C14H8Se2 (Pbca, no. 61), under 2 GPa / rVV10 / volume: 10 Å³ per atom [experiment: C14H8Se2 (Pbca) at ambient pressure: volume 11.95 Å³/atom (293 K, diffraction)]
amorphous germanium-arsenic-selenium (32.5 at.% Ge, 10 at.% As and 57.5 at.% Se) / r2SCAN+rVV10 (remark: a learned potential made the glass) / harmonic heat capacity (500 K): 0.319 J/(g K) / harmonic heat capacity (600 K): 0.321 J/(g K)
CaIrPtSi2 (I-4m2, no. 119) / r²SCAN / wavelength (dip in reflectance): 460 nm / reflectance (dip in reflectance): 35 %
C8H10K4O13 (C2), electrons / HSE06 + SOC (remark: The electrons are so heavy that they may hop rather than move in bands, which the calculation assumes) / highest power factor over relaxation time (300 K): 4.2 ×10¹⁰ W/(m K² s) / highest power factor over relaxation time (600 K): 4.6 ×10¹⁰ W/(m K² s) / highest power factor over relaxation time (900 K): 4.4 ×10¹⁰ W/(m K² s)